DFT results

Within r²SCAN+rVV10, indium telluride (In$_{3}$Te) in Pm$\bar{3}$m, #221 is found to have a net moment of 0.0 μB per atom. Within r²SCAN, Gd(TeO3)F in P21/m (remark: the magnetic order is undecided) is found to have a largest atomic moment of 6.85 μB, a magnetisation of 0.74 T and a lead of parallel spins over the best other order of 0.0 meV per magnetic atom. Within GGA-PBEsol, Ti2TcMn in Fm-3m is found to have a density of 7.57 g/cm³ and a states at Fermi level of 0.79 per eV per atom. 2H-tin disulfide ((0001) in-plane biaxial strain of +1%) was studied in optB86b-vdW, where its theoretical smallest direct gap equals 1.381 eV. When unstrained SnS2 (P-3m1) is measured, the smallest direct gap is 2.88 eV (optical measurement). Within r²SCAN, Co$_{6}$Ga$_{2}$S$_{3}$Se$_{6}$ in F222, #22 is found to have a net moment of 0.0 μB per atom. La2YScO6 in Pm was studied in GGA-PBE (remark: doubtful), where its lattice constant c equals 6.833 Å. Within PET-MAD-S 1.6 (machine-learned potential), intermetallic W$_{2}$Nb in I4/mmm, #139 is found to have a lowest optical phonon at the zone centre (negative if imaginary) of 137.9 cm⁻¹. copper chromium disulfide in R3m, #160 was studied in r²SCAN, where its largest atomic moment equals 2.75 μB, its magnetisation equals 0.00 T and its lead of parallel spins over the best other order equals -4 meV per magnetic atom. Experiment gives it an ordered moment of 2.37 μB (for Cr, by neutron diffraction). Ca2YF7 in P-1 was studied in r²SCAN, where its energy of formation equals -4.3 eV per atom. RbPb in I41/acd (no spin) was studied in r²SCAN+rVV10, where its energy of formation equals -0.3 eV per atom. Within r²SCAN+rVV10, Cl$_{2}$K$_{4}$S in R$\bar{3}$m, #166 is found to have a net moment of 0.0 μB per atom. Within PET-OMAD-S (machine-learned potential), dicalcium nitride in R$\bar{3}$m, #166 is found to have a volume of 25 Å³ per atom. Experimentally, it has a volume of 24.02 Å³/atom (298 K, diffraction).